r²SCAN run on manganese iron germanide (MnFeGe) in P-62m finished: reflectance (λ = 450 nm) = 52 %, reflectance (λ = 550 nm) = 57 %, reflectance (λ = 633 nm) = 57 %, reflectance (λ = 650 nm) = 57 %
r²SCAN run on intermetallic ScIrZn in Cmcm finished: interband contribution to ε2 at 3 eV = 14, interband contribution to ε2 at 5 eV = 9.2
HSE run on cesium rubidium gold fluoride (CsRb2AuF4) in Imm2 finished: lowest optical-branch frequency at the BZ center (negative for an imaginary mode) = -180.0 1/cm
HSE run on gold thallium telluride (AuTlTe2) in I-42d finished: calculated band gap = 0.00 eV
r2SCAN+rVV10 run on 2H-WS2 finished: conduction-band effective mass parallel to the ab plane = 0.58 mₑ, electron effective mass along c = 0.52 mₑ
PET-OMat (a learned potential that was trained on PBE), at its own relaxed structure and not DFT's run on B2 RhSc finished: average volume per atom = 16.9 Å^3/atom [expt.: volume 16.45 Å³/atom (diffraction)]
r²SCAN run on yttrium iron boride (Y4Fe3B6) in C2/m, (001)-oriented surface, outermost layer a half layer of Fe, subsurface 2 Y finished: site-projected magnetic moment of the outermost Fe atoms = 2.99 Bohr magnetons
r²SCAN run on intermetallic ZrV4W in F-43m finished: lightness (L*) = 84, CIELAB a* = -2, colour coordinate b* = 2, C* = 3